Simulation summary

| Formula | Symmetry | experiment | Theory | Remark | Bulk over shear modulus | Longitudinal sound speed [km/s] | Transverse sound speed [km/s] | Mean sound speed [km/s] | Debye temperature [K] | Minimum lattice thermal conductivity [W/(m K)] |
|---|---|---|---|---|---|---|---|---|---|---|
| Sc3P2Se | P63/mmc | - | DFT (r2SCAN) | metallic, and in good metals electrons carry most of the heat | 1.44 | 6.91 | 4.15 | 4.59 | 509 | 1.2 |
| CaRuGe | P4/nmm | - | DFT (r2SCAN) | metallic, and in good metals electrons carry most of the heat | 1.68 | 4.71 | 2.72 | 3.01 | 327 | 0.75 |
| Ti5Co6Cu | Immm | - | DFT (r2SCAN) | metallic, and in good metals electrons carry most of the heat | 1.91 | 6.29 | 3.49 | 3.89 | 495 | 1.4 |
| CaZnCo2F8 | Cmmm | - | r2SCAN+U | - | 3.35 | 5.89 | 2.72 | 3.06 | 392 | 1.2 |
| Ca3Si8P14 | P21/c | - | DFT (r2SCAN) | - | 1.42 | 6.50 | 3.92 | 4.33 | 470 | 1.1 |
| SrCaCuSi3 | Fmmm | - | DFT (r2SCAN) | metallic, and in good metals electrons carry most of the heat | 1.27 | 6.35 | 3.94 | 4.34 | 466 | 1.0 |
| BaNi2N4 | Cmmm | - | DFT (r2SCAN) | metallic, and in good metals electrons carry most of the heat | 2.22 | 5.37 | 2.85 | 3.19 | 385 | 1.0 |
| CaCu7O12 | Im-3 | - | DFT (r2SCAN) | metallic, and in good metals electrons carry most of the heat | 2.54 | 7.09 | 3.60 | 4.04 | 570 | 1.8 |
| Y2CoNiGe4 | Amm2 | - | DFT (r2SCAN) | metallic, and in good metals electrons carry most of the heat | 2.50 | 5.00 | 2.55 | 2.86 | 328 | 0.83 |
| YBi2Cu2O4Se2 | I4/mmm | Debye temperature = 239 K (from the low-temperature heat capacity, on a polycrystal) | DFT (r2SCAN) | metallic, and in good metals electrons carry most of the heat | 1.81 | 4.04 | 2.28 | 2.54 | 294 | 0.73 |
| Ni3CrS4 | P-43m | - | DFT (r2SCAN) | metallic, and in good metals electrons carry most of the heat | 2.50 | 4.62 | 2.36 | 2.64 | 304 | 0.78 |
| MgRu2Si | Cmcm | - | DFT (r2SCAN) | metallic, and in good metals electrons carry most of the heat | 2.07 | 6.01 | 3.25 | 3.63 | 447 | 1.2 |
| BaAg2SbAs | P4/nmm | - | r2SCAN+rVV10 | metallic, and in good metals electrons carry most of the heat | 2.81 | 3.58 | 1.76 | 1.98 | 201 | 0.46 |
| Y2Ag2In | P4/mbm | - | DFT (r2SCAN) | metallic, and in good metals electrons carry most of the heat | 2.58 | 3.96 | 2.00 | 2.24 | 232 | 0.53 |
| SrCa2Sb2 | P-3m1 | - | r2SCAN+rVV10 | - | 1.80 | 3.94 | 2.23 | 2.48 | 224 | 0.43 |
| Hf2Pt9In | P4/mmm | - | DFT (r2SCAN) | metallic, and in good metals electrons carry most of the heat | 2.50 | 4.35 | 2.22 | 2.49 | 293 | 0.77 |